r²SCAN+rVV10 predicts that monoclinic YAgTeSe (P21, No. 4) (at 300 K) has a 100 × F_cubic/F_harmonic at classical thermal displacements of 23, a percent 4-phonon contribution to τ⁻¹ of heat-carrying phonons of 15 and a percentage of κ_lat carried by phonon coherences of 18. DD-r²SCANH with spin-orbit coupling predicts that rhombohedral Pb4TiGe3O12 (R3m, No. 160) has a minimum direct energy gap less the fundamental gap with the dielectric-dependent hybrid DD-r²SCANH of 0.37 eV. r²SCAN+rVV10 predicts that monoclinic OsO3F2 (P21/c, No. 14) (at 300 K) has a median heat-carrier speed in the most thermally conductive direction of 1.2 km s⁻¹ and a median relaxation time τ of the heat carriers in the direction of maximum thermal conductivity of 5.3 ps. r2SCAN predicts that orthorhombic La2IrZn (Amm2, No. 38) has a density of electronic states at εF of 0.73 per eV per atom. BEEF-vdW gives rhombohedral NaAlSe2 (R-3m, No. 166) a lowest zone-centre optic mode frequency (negative when imaginary) of 108.4 cm⁻¹. r2SCAN predicts that tetragonal CaPd2AsP (I4mm, No. 107) has a bare Drude plasma energy of 4.96 eV, a lowest of the three principal unscreened plasma energies of 4.38 eV, a lowest plasmon excitation energy of 14.53 eV, an absorptance averaged over the solar spectrum in the opaque limit of 49 %, a daylight transmittance of a 10 nm film of 37 % and a width of the hyperbolic region of 0.11 eV. r2SCAN predicts that CaCoP (C2/m) has a plasma frequency of 1.95 eV, a root-mean-square Fermi velocity of 2.51 ×10⁵ m/s, a ρλ of 34.5 ×10⁻¹⁶ Ω m², a minimum plasma frequency of 1.30 eV, a ħω_p (max) of 2.44 eV and a ρλ product along the best axis of 24.3 ×10⁻¹⁶ Ω m². r²SCAN+rVV10 gives Cu3PSe4 (110) on a MnF2 (100) substrate a work per unit area to separate the interface into two free surfaces of 0.29 J m-2, a smallest cross-interface atomic separation of 2.76 Å and a dipole-induced potential shift at the interface of -0.64 eV. r2SCAN predicts that monoclinic Ba2AgAu2 (C2/m, No. 12) has a bare Drude plasma energy of 2.82 eV, a lowest of the three principal unscreened plasma energies of 2.40 eV, a lowest plasmon excitation energy of 7.34 eV, a plasmonic quality factor −ε1/ε2 at 633 nm of 0.45, an absorptance averaged over the solar spectrum in the opaque limit of 46 % and a daylight transmittance of a 10 nm film of 44 %. r²SCAN+rVV10 and r²SCAN gives rhombohedral BN a Raman shift Δν̃ of the most intense peak of 1372 cm⁻¹, an area percentage of the strongest Raman peak of 98, a scattering efficiency per unit path length and solid angle of the strongest Raman peak of 240 ×10⁻⁹ per cm per sr, a Raman scattering efficiency integrated over the whole spectrum of 250 ×10⁻⁹ per cm per sr and a directionally averaged high-frequency permittivity of 3.89. Measurements on BN (zincblende, F-43m) find an electronic permittivity of 4.5. vdW-DF3-opt1 gives Pt a mean atomic volume of 15.2 A^3/atom. When it is measured, the volume is 15.09 Å³/atom (diffraction). r²SCAN+rVV10 shifted to the HSE06 gap predicts that monoclinic C16H10O5 (Pc, No. 7) has a n(589 nm) for E ⊥ bc of 1.67, a refractive index at 589 nm for light polarized along c of 1.89 and a refractive index nb at 589 nm of 1.92. r2SCAN predicts that tetragonal PtAgAuZn (P4mm, No. 99) has a L* (CIELAB colour) of 85, an a* value of 1, a b* value of 9 and a chroma in the CIE L*a*b* colour space of 9. r2SCAN predicts that orthorhombic ordered Hf0.5Ti0.5O2 (P21212, No. 18) has an atomisation energy per atom including spin-orbit effects of 7.19 eV/atom. r2SCAN predicts that rhombohedral CsZn2(BO3)F2 (R32, No. 155) has an EFG Vzz (Cs) of 12.9 ×10²¹ V/m², an asymmetry parameter of the electric field gradient at Cs of 0.00, a magnitude of the Cs quadrupole coupling constant of 1.07 MHz, a highest zero-field quadrupole resonance frequency of the Cs nuclei of 0.229 MHz, an EFG Vzz (Zn) of -2.33 ×10²¹ V/m² and an asymmetry parameter of the electric field gradient at Zn of 0.00. r²SCAN+U predicts that rhombohedral Fr2TlMo3F12 (R-3m, No. 166) has an effective density of states at the valence band edge at 300 K of 2.5e+20 cm^-3, a VB1–VB2 splitting in the spin channel of the VBM of 0.21 eV and an energy distance to the opposite-spin VBM of 0.31 eV. r2SCAN gives orthorhombic Mg2Zn3SeS4 (Imm2, No. 44) a shear modulus G of 28 GPa and a modulus of elasticity in tension of 73 GPa. PBEsol predicts that trigonal BaSrCa2O2Te2 (P3m1, No. 156) has a lowest zone-centre optic mode frequency (negative when imaginary) of 45.97 cm⁻¹, a direction-averaged optical dielectric constant of 4.834, a long-wavelength index of refraction (isotropic average) of 2.199 and a birefringence (ne − no) of -0.043. r²SCAN+rVV10 predicts that tetragonal CsIr4Al3Sb (P4/nmm, No. 129) (remark: metallic, and in good metals electrons carry most of the heat) has a mean sound velocity (Debye average) of 1.66 km s⁻¹, a maximum speed of sound in any direction of 4.87 km s⁻¹, a slowest speed of sound in any crystal direction of 1.12 km s⁻¹, an acoustic impedance Z (polycrystal) of 34.1 MRayl and a Cahill's glass limit of the phonon thermal conductivity at 300 K of 0.52 W m-1 K-1. r2SCAN gives tetragonal Y2ScPd2 (P4/mbm, No. 127) a real part of the dielectric function at 633 nm of -5.9 and an ε″(633 nm) of 16. r2SCAN predicts that hexagonal Sc4AuC2Sb (P-6m2, No. 187) has an Au magnetic moment of 0.03 μB. r²SCAN+rVV10 gives tetragonal Sr8As5Cl (I-4, No. 82) a formation energy relative to the convex hull of 0.0 meV per atom, a cohesive energy of 3.86 eV/atom and a density ρ of 4.42 g/cc. r²SCAN+rVV10 predicts that TlAgHgBr4 (P21/m) has a minimum Hg–Br interatomic distance of 2.55 Å, a minimum Ag–Br interatomic distance of 2.57 Å and a minimum Tl–Br interatomic distance of 3.27 Å. SevenNet-l3i5 (machine-learned potential) predicts that trigonal Ti5NbAl2C4 (P3m1, No. 156) has a lowest zone-centre optic mode frequency (negative when imaginary) of 52.46 cm⁻¹. r2SCAN predicts that orthorhombic SrLaGe2 (Pmc21, No. 26) has a per-atom electron population of the occupied La(5d) states of 2.3, a normalized first moment of the occupied La 5d projected density of states about EF of -1.93 eV, a per-atom electron population of the occupied La(4f) states of 0.1, a normalized first moment of the occupied La 4f projected density of states about EF of -1.55 eV, a per-atom electron population of the occupied Ge(4s) states of 1.5 and a normalized first moment of the occupied Ge 4s projected density of states about EF of -8.44 eV. r²SCAN+rVV10 gives ZnInAsTe (R3m) (at 300 K) a lattice thermal conductivity κL of an individual 100 nm crystallite along the a axis of 5.6 W m-1 K-1, a b-axis κph within one 100 nm crystallite of 5.6 W m-1 K-1 and a κL along c in a single 100 nm grain of 4.3 W m-1 K-1. optB88-vdW gives neutral antisite Sb on the Ir sublattice (Sb_Ir) in tetragonal LaIrSbO (P4/nmm, No. 129) (32-atom cell, from the pure elements) (remark: doubtful: it includes the strain energy of another functional's geometry) an energy of formation of 2.00 eV. r²SCAN+rVV10 predicts that a (010) slab of monoclinic ordered CdSe1.5S0.5 (Pc, No. 7) has a surface IP of 5.16 eV. r²SCAN + spin-orbit coupling gives holes in orthorhombic SiAs2 (Pbam, No. 55) (remark: The undoped crystal's own electrons and holes change the coefficient by 10 μV/K or more up to 10¹⁸ per cm³ at 900 K, and the second set's often at heavier doping and lower temperature too. Those values hang on the gap, and on giving electrons and holes the same relaxation time. r2SCAN usually makes a gap too narrow. HSE06 gives these bands a gap of 1.50 eV) a thermoelectric power (TEP) at 300 K with doping of 1e+18 per cubic centimetre of 428 μV/K, a thermoelectric power (TEP) at 300 K with doping of 1e+19 per cubic centimetre of 238 μV/K, a thermoelectric power (TEP) at 300 K with doping of 1e+20 per cubic centimetre of 97 μV/K and a thermoelectric power (TEP) at 300 K with doping of 1e+21 per cubic centimetre of 27 μV/K. HSE06 + spin-orbit coupling gives electrons in Cu2BeSiSe4 (I-42m) a thermoelectric power (TEP) at 300 K with doping of 1e+18 per cubic centimetre of -438 μV/K, a thermoelectric power (TEP) at 300 K with doping of 1e+19 per cubic centimetre of -247 μV/K, a thermoelectric power (TEP) at 300 K with doping of 1e+20 per cubic centimetre of -94 μV/K and a thermoelectric power (TEP) at 300 K with doping of 1e+21 per cubic centimetre of -34 μV/K. r²SCAN+rVV10 predicts that Cs4HTeBr (I4mm) has a per-atom electron population of the occupied Te(5p) states of 5.4, a centroid of the occupied Te 5p PDOS (E_VBM = 0) of -0.28 eV, a per-atom electron population of the occupied Br(4p) states of 5.8 and a centroid of the occupied Br 4p PDOS (E_VBM = 0) of -2.94 eV. PBEsol predicts that rhombohedral Mg2GaBiO6 (R3, No. 146) has a lowest zone-centre optic mode frequency (negative when imaginary) of 173.9 cm⁻¹, a direction-averaged optical dielectric constant of 5.245 and a long-wavelength index of refraction (isotropic average) of 2.290.